Task: estimate the MACE-MPA-0 (machine-learned potential) result for Sn₅Si₂C in Cmm2, No. 35 (remark: doubtful: it relaxed to a cell whose proportions differ from the given one's by over 8%; without LO-TO splitting).
Answer: highest zone-center phonon frequency 564 cm⁻¹

Task: estimate the PET-MAD-S 1.6+D3(BJ) (machine-learned potential) result for body-centered cubic SF₆.
Answer: volume 13.2 Å³ per atom
Experimentally, SF6 (C2/m) has a volume of 12.64 Å³/atom (diffraction).